First-principles data

Calculations on marcasite-type RuAs2 (space group Pnnm) with DFT-r2SCAN yield an average volume per atom of 17 A^3/atom. When it is measured, the volume is 16.61 Å³/atom (diffraction).
Calculations on CaPd7Au4 (space group P-1) with DFT-r2SCAN yield an average Bader charge of Ca of 1.33 e, an average Bader charge of Pd of -0.10 e and an average Bader charge of Au of -0.16 e.
With DFT-r2SCAN, we obtain for CuAg8 (space group I4/mmm) a Drude plasma frequency of 8.72 eV, a root-mean-square Fermi velocity of 13.6 ×10⁵ m/s, an interconnect figure of merit ρλ of 9.02 ×10⁻¹⁶ Ω m², a minimum unscreened plasma frequency of 8.65 eV, a max. plasma freq. of 8.75 eV and a resistivity–mean free path product along the best axis of 8.79 ×10⁻¹⁶ Ω m².
Calculations on trigonal PbB2O3F2 (space group P31m) with DFT-r2SCAN yield an upper bound on the polarization switching barrier of 127 meV/atom, an upper bound on the polar well depth of 127 meV/atom, an upper limit on the intrinsic ferroelectric switching field Esw of 39.3 MV/cm and an energy of the nonpolar reference structure relative to the polar phase of 127 meV/atom.
Calculations on Ta6Ni16Si7 G phase with DFT-r2SCAN yield a 5d orbital population per Ta atom (occupied states) of 4.0, an occupied Ta 5d band center relative to the Fermi level of -3.13 eV, a 3d orbital population per Ni atom (occupied states) of 8.9, an occupied Ni 3d band center relative to the Fermi level of -2.66 eV, a 3p orbital population per Si atom (occupied states) of 3.2 and an occupied Si 3p band center relative to the Fermi level of -4.93 eV.
With DFT-r2SCAN, we obtain for baghdadite (Ca3ZrSi2O9) an average volume per atom of 13 A^3/atom. When it is measured, the volume is 13.05 Å³/atom (diffraction).
Calculations on trigonal Ca3Se2Te (space group P-3m1) with N12 yield a min. optical phonon freq. at Γ (imag. as negative) of 78.24 cm-1, a direction-averaged optical dielectric constant of 6.292, a n_avg (long-wavelength limit, mean over directions) of 2.508 and an optical birefringence (extraordinary minus ordinary) of -0.020.
With DFT-r2SCAN, we obtain for rhombohedral SrZr4(AsO4)6 (space group R-3) a r²SCAN energy gap without spin-orbit interaction of 5.16 eV.
With r2SCAN shifted to the HSE06 gap, we obtain for tetragonal SrZnPF (space group P4/nmm) a long-wavelength index of refraction of 2.54, an optical dielectric constant of 6.44, an index of refraction at 589 nm of 2.73, a static electronic birefringence of 0.226, an optical birefringence at 589 nm of 0.317 and a direct optical absorption onset E_onset at 1 μm⁻¹ of 3.25 eV.
With SOGGA, we obtain for triclinic AlInGa4P4Sb2 (space group P1) a heat of formation of -0.2 eV per atom.
With DFT-r2SCAN, we obtain for YMgPdGa (space group F-43m) an Y 4d partial density of states at the Fermi level per eV per Y atom of 0.85, a Pd 4d partial density of states at the Fermi level per eV per Pd atom of 0.32, a Ga 4s partial density of states at the Fermi level per eV per Ga atom of 0.023 and a Ga 4p partial density of states at the Fermi level per eV per Ga atom of 0.56.
Calculations on monoclinic Cu2HgGeTeS3 (space group Cm) with DFT-HSE06 yield a calculated bandgap of 0.8 eV.
Calculations on negative charge carriers (e⁻) in cubic Ca2Nb2O7 (space group Fd-3m) with HSE06+SOC yield a S at carrier concentration 1e+18 cm⁻³ and T = 300 K of -505 uV/K, a S at carrier concentration 1e+19 cm⁻³ and T = 300 K of -309 uV/K, a S at carrier concentration 1e+20 cm⁻³ and T = 300 K of -136 uV/K and a S at carrier concentration 1e+21 cm⁻³ and T = 300 K of -51 uV/K.
Calculations on a film of Fe (110) (Im-3m) on Ta2N (10-10) (P-31m) with r2SCAN+rVV10 yield a work of interfacial separation of 4.14 J m⁻², a shortest interfacial contact distance of 2.08 angstrom and a work function difference (film minus the substrate) of 0.759 eV.
Calculations on La2CrGa6 (space group Fm-3m) with DFT-r2SCAN yield a magnetization M of 0.0 μB/atom.
Calculations on rhombohedral Mg2Cd2HgTe5 (space group R3m) with HLE17 yield a conduction-band effective mass of 0.13 mₑ.